Fm-3m Cu(111) on P63mc InN(10-10)
functional: r2SCAN+rVV10 with HSE06 band edges
remark: this method failed a lab check: a barrier's change between two metals on one substrate
electron injection barrier: -0.499 eV
hole injection barrier: 1.18 eV

YbHf(PO4)2 (C2/m)
functional: HSE
computed direct gap E_g^dir: 2.01 eV
computed band gap with SOC: 1.40 eV
computed spin-orbit-corrected direct band-gap energy: 1.40 eV

In2Al5GeSb6 (P1), close dopant pair
functional: GGA-PBEsol
computed energy separation between the highest filled and lowest empty states: 0.000 eV

2H-MoSe2
functional: r2SCAN+rVV10
hydrogenic acceptor binding energy: 85.1 meV
effective Bohr radius of a hydrogenic acceptor: 6.9 Å
hydrogenic donor binding energy: 53.4 meV
orbit radius of a donor electron in the hydrogenic model: 10.9 Å
static relative permittivity ε_r screening a point charge: 12.4

CsTa2(P3O10)(PO4)2 (P-1)
functional: r²SCAN
E_f: -2.58 eV per atom

tetragonal rutile VO2
functional: r²SCAN
volume: 9.8 Å³ per atom
experiment: volume 9.77 Å³/atom (diffraction)

HfNi5 (Cmmm)
functional: r²SCAN
min. optical phonon freq. at Γ (imag. as negative): 128.6 cm-1

Ti5WRu4 (P4/mmm), external pressure of 2 GPa
functional: vdW-DF3-opt1
density of states within about 0.2 eV of the Fermi energy: 0.482 states/eV per atom

MgIrSn (F-43m)
functional: r²SCAN
bulk modulus: 115 GPa

ordered Zn0.8Hg0.2Te (R3m)
functional: GGA-PBEsol
min. optical phonon freq. at Γ (imag. as negative): 20.64 cm-1

TaCu (P4/nmm)
functional: MACE-MPA-0 (machine-learned potential)
min. optical phonon freq. at Γ (imag. as negative): 64.65 cm-1

shirokshinite (KNaMg2Si4O10F2)
functional: r²SCAN
wavenumber of the most intense infrared band: 934 cm-1
integrated intensity of the strongest infrared absorption band: 2495 km/mol
total integrated IR intensity: 11423 km/mol
wavenumber of the highest-lying longitudinal polar phonon: 1144 cm-1

ordered LaTe0.75S0.25 (R-3m)
functional: r2SCAN+rVV10
modulus of rigidity: 29.1 GPa
modulus of elasticity: 75.9 GPa
Poisson's ratio: 0.31
calculated density: 6.40 g cm⁻³
bulk modulus: 65.0 GPa
universal anisotropy factor A_U: 4.0

AgPuTeSe (C2/m)
functional: r2SCAN+rVV10
volume: 27.5 Å³ per atom

Li2Sc2HfS6 (C2/m)
functional: r²SCAN
computed spin-orbit-corrected direct band-gap energy: 2.28 eV

Ca2Cu3Si (Cm)
functional: r²SCAN
maximum ρλ over the transport axes: 34.3 ×10⁻¹⁶ Ω m²

Ba4SbAsO (I4mm)
functional: r2SCAN and r2SCAN+rVV10
remark: signs depend on the cell's orientation
electronic part of the linear electro-optic coefficient r33: -2.68 pm/V
electronic part of the linear electro-optic coefficient r51: 1.17 pm/V
electronic part of the linear electro-optic coefficient r13: 1.13 pm/V

LaRh2Sb (Pnma)
functional: r²SCAN
⟨q_Bader⟩(La): 1.52 e
⟨q_Bader⟩(Rh): -0.76 e
⟨q_Bader⟩(Sb): 0.00 e

1T-TiS2, Li at the Ti position (LiTi), 1 of 9 replaced
functional: PBEsol+DMFT
maximum long-time d-shell magnetic moment in the paramagnetic phase: 0.010 Bohr magnetons
largest unscreened (instantaneous) d-shell local moment: 1.417 Bohr magnetons

In3AlSb4 (P-43m), Al on In's site, in the growth that favours it most
functional: r2SCAN+rVV10 with HSE06 band edges
formation energy at the VBM for charge state 0: 0.06 eV

MgRh2Cu (P4/mmm)
functional: r²SCAN
bare Drude plasma energy: 5.88 eV
energy of the lowest-lying plasmon: 15.83 eV
plasmonic quality factor −ε_1/ε_2 at 633 nm: 0.53
solar absorptivity of the opaque material: 31 %
daylight transmittance of a 10 nm film: 29 %
width of the hyperbolic frequency range: 0.00 eV

K2PaNbO6 (P4mm)
functional: r²SCAN
Nb–O nearest-neighbor distance: 1.81 Å
Pa–O nearest-neighbor distance: 2.16 Å
K–O nearest-neighbor distance: 2.90 Å

α-Li2O(111) on cubic ZrO2(111)
functional: r2SCAN+rVV10 with HSE06 band edges
valence band offset (Li2O relative to ZrO2): 2.79 eV
conduction band offset (Li2O relative to ZrO2): 4.46 eV

γ-Fe2WO6
functional: r2SCAN+U
rms vibrational amplitude of Fe in the a direction at 298 K: 0.070 Å
root-mean-square displacement of iron atoms along b at 298 K: 0.070 Å
square root of the c-axis mean-square displacement (MSD) of Fe at 298 K: 0.064 Å
rms vibrational amplitude of W in the a direction at 298 K: 0.058 Å
root-mean-square displacement of tungsten atoms along b at 298 K: 0.058 Å
square root of the c-axis mean-square displacement (MSD) of W at 298 K: 0.054 Å

tetragonal Cu2ZnSnSe4(100) with an orthorhombic PtSi(100) overlayer
functional: r2SCAN+rVV10
remark: this method failed a lab check: work of separation
interface separation energy: 1.52 J m⁻²

rutile TiO2, interstitial Mg (Mg_i) diffusion, q=+2
functional: RPA+ on r2SCAN's orbitals
remark: this method missed its lab check
activation energy for migration along [0 0 1]: 0.35 eV

InSnVF6 (P1)
functional: r2SCAN+U+rVV10
⟨q_Bader⟩(In): 0.97 e
⟨q_Bader⟩(Sn): 1.61 e
⟨q_Bader⟩(V): 2.10 e
⟨q_Bader⟩(F): -0.78 e

ZnC8O4F4·4H2O (P-1), n-type carriers
functional: r2SCAN + spin-orbit coupling
remark: The electrons are so heavy that they may hop rather than move in bands, which the calculation assumes
Seebeck coefficient S at T = 600 K and doping concentration 1e+18 cm⁻³: -733 μV K⁻¹
Seebeck coefficient S at T = 600 K and doping concentration 1e+19 cm⁻³: -534 μV K⁻¹
Seebeck coefficient S at T = 600 K and doping concentration 1e+20 cm⁻³: -335 μV K⁻¹
Seebeck coefficient S at T = 600 K and doping concentration 1e+21 cm⁻³: -131 μV K⁻¹

CsOH·3H2O (P21/c), Cs-site vacancy (VCs)
functional: r2SCAN+rVV10 with HSE06 band edges
remark: further charges may be stable
zero-phonon transition energy for electron capture by the q = 0 defect: 4.12 eV
lattice relaxation energy for electron capture by the 0 charge state: 2.32 eV
average phonon energy ⟨ħω⟩ for electron trapping at a defect of charge 0: 122 meV
classical nonradiative multiphonon (NMP) barrier for electron capture in charge state 0: 0.35 eV
PL peak position for radiative electron capture by the 0 charge state: 1.80 eV
full width at half maximum of the emission band at 300 K for electron capture at charge 0: 1.26 eV

P6/mmm TaB2(10-12) on F-43m BP(110)
functional: r2SCAN+rVV10
remark: this method failed a lab check: work of separation
interface separation energy: 2.51 J m⁻²

BaAl4O7 (Pmn21), N at the O position (NO), 4b (0.22 0.86 0.33), allowed μ_i giving the lowest defect E_form
functional: r2SCAN with HSE06 band edges
formation energy for E_F in the middle of the band gap: 1.71 eV

CuPdF4 (P21/c)
functional: r²SCAN
E_f: -1.56 eV per atom